Simulation summary

Crystal	Symmetry	Case	Functional	Remark	Result	observed
Sr center in 4-nm-thick Ga19In17N36	-	-	VASP (HSE06 on PBE+U geometries)	-	trap level above the valence band edge 0.7932 eV; log10 of the SRH recombination lifetime -8.99 s; IQE at 1000 A/cm² 9.97 %	-
tetragonal Al3BN2P2	P-4m2	-	DFT-LDA	-	incompressibility 154 GPa	-
triclinic AgAl3Te5	P1	-	HSE	-	computed E_gap 2.48 eV	-
tetragonal BiInMg	P4/nmm	-	GGA-PBEsol	-	E_f -0.12 eV atom⁻¹	-
orthorhombic CaCs2O4Th	Pnnm	-	DD-RSH-CAM with spin-orbit coupling	-	computed DD-RSH-CAM minimum direct gap minus fundamental gap 0.07 eV	-
orthorhombic SbTeTh	Immm	-	GGA-PBE	-	V/N 32.4 Å³/atom	-
tetragonal PPd3Sr	P4/nmm	-	r²SCAN	-	E_f -0.85 eV atom⁻¹	-
monoclinic AsOSe2Y	C2/c	-	r²SCAN	-	E_f -1.78 eV atom⁻¹	-
fcc Ir	Fm-3m	+1.5% biaxial strain in the (001) plane	GGA-PBEsol	-	theoretical density 22.33 g/cm^3; average nearest-neighbor distance 2.712 Å; shortest Ir–neighbor distance in the first coordination shell 2.712 Å; largest Ir–ligand distance in the first coordination shell 2.749 Å; perpendicular strain ε⊥ along the (001) normal -1.217 %	unstrained Ir (fcc, Fm-3m): density = 22.5 g/cm³ (293 K)
NiSiP2	P-1	-	r²SCAN	-	theoretical density 4.13 g/cm^3; cohesive energy of the solid 4.32 eV atom⁻¹; D(EF) 0.153 per eV per atom	-
orthorhombic Cs3F7Pb2	Cmc2_1	-	r²SCAN	-	theoretical density 5.55 g/cm^3; signed distance to the hull of all other phases (positive above) 3 meV per atom; cohesive energy of the solid 3.88 eV atom⁻¹	-
BaGa2F8	P4/mmm	-	r2SCAN+rVV10	-	theoretical density 4.08 g/cm^3; cohesive energy of the solid 4.65 eV atom⁻¹	-
TlAuTe2	P4/mbm	-	r2SCAN+rVV10	-	V/N 31.5 Å³/atom	-
trigonal MgO4Zn3	P3m1	-1% uniaxial strain along [0001]	GGA-PBE	doubtful	static εr 9.1	-
orthorhombic MgP2Sr2	Cmc2_1	-	r2SCAN+rVV10	-	net spin moment 0.00 μB/atom	-
C15 Mo2Zr	Fd-3m	at 10 GPa	EAM (force field)	-	V/N 17.3 Å³/atom	Mo2Zr (Fd-3m) at ambient pressure: volume = 18.36 Å³/atom (diffraction)
monoclinic Pt3S2Se4	C2/m	-	DFT-LDA	-	N(E) within ~0.2 eV of EF 0.170 states/eV per atom	-
monoclinic As2BaCu2Na2	Pm	-	r²SCAN	-	E_f -0.56 eV atom⁻¹	-
rhombohedral I8SnSr3	R-3m	-	r2SCAN+rVV10	-	static εr 15.0	-
wurtzite gallium(III) arsenide	P6_3mc	-	TASK	-	computed E_gap 1.64 eV	GaAs (phase not stated): band gap = 1.43 eV (low-temperature grown)
trigonal BMgSc	P-3m1	-	r²SCAN	-	incompressibility 77 GPa	-
monoclinic FePS	P2_1/c	-	r²SCAN	-	theoretical density 5.06 g/cm^3; signed distance to the hull of all other phases (positive above) 15 meV per atom; cohesive energy of the solid 4.13 eV atom⁻¹	density = 4.84 g/cm³ (arsenopyrite type, 298 K, X-ray density)
Zr2Ir2Sn	P4/mbm	-	r²SCAN	-	G 64 GPa; E-modulus 172 GPa	-
cubic Au2LiY	Fm-3m	-	r²SCAN	-	E_f -0.74 eV atom⁻¹	-